Researchers measured MgC2O4N8H10 (P21/c, Z = 2, 173 K, diffraction) and found that its unit-cell volume is 459.7 Å³, or 9.19 Å³ per atom.
Researchers measured CoF2 (rutile, P42/mnm, 6 atoms per cell, 300 K, quoted from earlier structural studies) and found that its unit-cell volume is 70.17 Å³, or 11.69 Å³ per atom.
Researchers measured K2Si2O5 (Cc, 108 atoms per cell, 150 K, diffraction) and found that its unit-cell volume is 1636 Å³, or 15.15 Å³ per atom.
When GaMo4Se8 (F-43m, 52 atoms per cell, 65 K, diffraction) is measured, the unit-cell volume is 1050 Å³, or 20.20 Å³ per atom.